First-principles data

| crystal | symmetry | case | method | remark | static dielectric constant | lab value |
|---|---|---|---|---|---|---|
| hexagonal Li3Sb | P63/mmc | - | DFT-r2SCAN | - | 11.5 | - |
| chalcopyrite AlAgS₂ | - | external pressure of 0.5 GPa | r2SCAN+D3(BJ) | - | 7.5 | - |
| rhombohedral Zn₃B₇O₁₃Cl boracite | - | - | DFT-r2SCAN | - | 7.8 | - |
| orthoferrite FeYbO₃ | - | - | HSEsol | - | 26.7 | - |
| olivine-type Mn₂SiS₄ | - | - | r2SCAN and HSE06 | - | 11.9 | - |
| LaScIrO6 | P-31c | - | r2SCAN and HSE06 | - | 24.7 | - |
| La3Bi5O12 | I-43m | - | DFT-r2SCAN | - | 18.9 | - |
| alpha-quartz GeO2 | P3121 | - | DFT-r2SCAN | - | 5.9 | GeO2 (P42/mnm): static permittivity 14.5 (single crystal, in the basal plane, infrared reflectance) |
| ordered Ba₁.₅Sr₀.₅AuO₂Cl | Cm | - | DFT-PBEsol | - | 9.1 | - |
| rock-salt MgS | - | - | DFT-r2SCAN | - | 14.5 | static permittivity 11 (rock salt) |
| ordered In₀.₇₅Ga₀.₂₅Te₀.₂₅S₀.₇₅ | Pm | - | r2SCAN+D3(BJ) | - | 19.3 | - |
| ZrNF | P2₁/c | - | DFT-r2SCAN | - | 21.0 | - |
| GaCu₂BTe₂Se₂ | C2 | - | DFT-PBEsol | doubtful | 14.1 | - |
| SnGa₂ZnP₄ | I4̄ | - | r2SCANh | - | 11.4 | - |
| La3InTe6 | P21212 | - | r2SCAN+rVV10 | - | 20.5 | - |
| AlAuSeS | P1̄ | - | DFT-r2SCAN | - | 12.7 | - |
| ZnMgKBO₃Br₂ | R3 | - | DFT-r2SCAN | - | 4.5 | - |
| LuSb₂O₄Cl | P4/mmm | - | DFT-r2SCAN | - | 36.3 | - |
| NiGeS | Pca21 | - | DFT-r2SCAN | - | 33.5 | - |
| NiCs₃F₇ | P4/mbm | - | r2SCAN+U | - | 7.3 | - |
| ZnCsP | P6̄m2 | - | DFT-PBEsol | doubtful | 12.6 | - |
| InLaO₃ | P6₃/mmc | - | DFT-PBEsol | - | 23.0 | InLaO3 (orthorhombic perovskite, Pnma): static permittivity 23.7 (single crystal) |
| AuGeP | C2 | - | DFT-r2SCAN | - | 21.9 | - |
| Ba₅Sb₂O₂ | P4/mmm | - | r2SCAN+rVV10 | - | 29.1 | - |
| β-BBO (BaB₂O₄) | - | under uniaxial strain of +2% in the [0001] direction | DFT-r2SCAN | - | 7.8 | unstrained BaB2O4 (β, R3c): static permittivity 8.1 (single crystal, along c, unclamped) |
| Y₂MgSiO₆ | R3̄ | - | DFT-PBEsol | - | 28.4 | - |
| SrCaHf2O6 | Pmc21 | - | DFT-r2SCAN | - | 29.0 | - |
| Au₂BaGeSe₄ | C222₁ | - | r2SCAN+rVV10 | - | 12.7 | - |
| Er₂O₂CN₂ | P3̄m1 | - | DFT-r2SCAN | - | 10.7 | - |
| MoVO₅ | P4/n | - | PBEsol+U | - | 8.4 | - |
| Cs4NaLi3Se4 | I-42m | - | DFT-r2SCAN | - | 9.0 | - |
| Tm6UO12 | R-3 | - | DFT-r2SCAN | - | 14.7 | - |